Computed values

compound & symmetry & case & functional & remark & calculated energy gap [eV] & experimental value \\
\hline
C$_9$H$_5$N$_3$ & P2$_1$/c, No. 14 & - & HSE & - & 3.13 & - \\
BaNi$_4$Ga$_6$ & P$\bar{6}$m2, No. 187 & - & r²SCAN & - & 0.00 & - \\
MoPt$_3$Cu$_2$ & P4/mmm, No. 123 & +1% biaxial strain in the (001) plane, other dimensions held & r2SCAN-L & - & 0.00 & - \\
K$_2$Ce$_2$VS$_6$ & C2/m, No. 12 & - & HSE & - & 0.26 & - \\
zircon-type ScPO$_4$ & I4$_1$/amd, No. 141 & - & GW (G₀W₀@r2SCAN) & - & 8.01 & optical gap 7.5 eV (powder, exciton peak in VUV luminescence excitation spectrum) \\
CoGe & R-3m & - & DFT-LDA & - & 0.00 & CoGe (P213): band gap 0 eV (metallic, no gap) \\
BiNbO$_4$ & Cmc2$_1$, No. 36 & -2% uniaxial strain along [010] & HSE & - & 3.63 & unstrained BiNbO4 (phase not stated): band gap 2.6 eV \\
La$_4$Te$_7$ & P$\bar{4}$2m, No. 111 & - & HSE & - & 0.00 & - \\
2H-CuAlO$_2$ & P6$_3$/mmc, No. 194 & - & r²SCAN & - & 2.26 & - \\
TiPdAu & I4mm, No. 107 & -0.5% biaxial strain in the (110) plane & HSE & - & 0.00 & - \\
InGa$_3$N$_2$As$_2$ & R3m, No. 160 & - & HSE & - & 0.00 & - \\
NiIr$_2$Zn & Cm, No. 8 & - & HSE & - & 0.00 & - \\
MgBeSi$_2$P$_4$ & I$\bar{4}$, No. 82 & - & HSE & - & 1.97 & - \\
ErCl$_3$ & C2/m, No. 12 & - & r2SCAN0 & 4f levels left out & 7.44 & - \\
BaMnAlF$_7$ & C2/c, No. 15 & - & HSE & - & 6.09 & - \\
Ag$_2$GeTe$_3$ & Cmc2$_1$, No. 36 & -4.5% biaxial strain in the (100) plane & SCAN0 & - & 1.50 & unstrained Ag2GeTe3 (phase not stated): band gap 0.25 eV (existence of the compound disputed) \\
TiVW6 & P4/mmm & - & HSE & - & 0.00 & - \\
Zr2SSe2Te & Pm & - & rVV10 & - & 0.00 & - \\
LaCdB$_5$O$_{10}$ & P2$_1$/c, No. 14 & - & HSE & - & 6.48 & - \\
Ru$_2$Si$_3$ & I4/mmm, No. 139 & - & PBEsol+SOC & - & 0.00 & Ru2Si3 (orthorhombic, Pbcn): band gap 1.04 eV (single crystal, from electrical measurements) \\
Er$_2$Ni$_2$Sn & P4/mbm, No. 127 & - & r²SCAN & 4f levels left out & 0.00 & - \\
ordered Sr$_{0.25}$Ca$_{0.75}$O & C2/m, No. 12 & - & HSE & - & 5.13 & - \\
Y$_3$Cu$_3$Ga$_8$ & Immm, No. 71 & - & r²SCAN & - & 0.00 & - \\
AgLaTiO$_4$ & P4/nmm, No. 129 & - & HSE & - & 2.49 & - \\
MgSnP2 & I-42d & - & HSE & - & 2.10 & - \\
Ag$_3$PO$_4$ & P$\bar{3}$m1, No. 164 & - & GGA-PBEsol & doubtful: the gap is so narrow that the bands may be crossed or inverted & 0.08 & - \\
KPbP & P63mc & - & HSE06 with spin-orbit coupling & - & 0.78 & - \\
ZrAu$_2$Ga & Fm$\bar{3}$m, No. 225 & - & HISS+SOC & - & 0.00 & - \\
SrAlH$_5$ & P2$_1$2$_1$2$_1$, No. 19 & - & DD-RSH-CAM with spin-orbit coupling & - & 5.59 & - \\
MoSe0.222S1.778 & P63/mmc & random alloy & HSE & - & 1.48 & - \\
Ni$_8$Zn & I4/mmm, No. 139 & +2% uniaxial strain along [110], other dimensions held & HSE & - & 0.00 & - \\
Ca$_3$TeS$_2$ & P$\bar{3}$m1, No. 164 & - & HSE & - & 2.00 & - \\